Calculated properties

formula, space group, case, functional, Fermi-surface average of vF [10⁵ m/s], orientationally averaged unscreened plasma frequency [eV], "bare in-plane plasma frequency ωp,ab [eV]", intraband plasma frequency ωp (E ∥ c) [eV], direction-averaged ρλ [10⁻¹⁶ Ω m²], "bulk resistivity × MFP, basal plane [10⁻¹⁶ Ω m²]", observed
V, Im-3m, +1.5% uniaxial strain parallel to [111], DFT-PBEsol, 4.036, 8.404, 8.373, 8.465, 3.360, 3.404, "unstrained V (Im-3m): plasma energy = 4.9 eV (295 K, Drude fit), plasma energy = 4.92 eV (from infrared Drude fit, optical), plasma energy = 5.16 eV (Drude fit by eye to infrared optical constants)"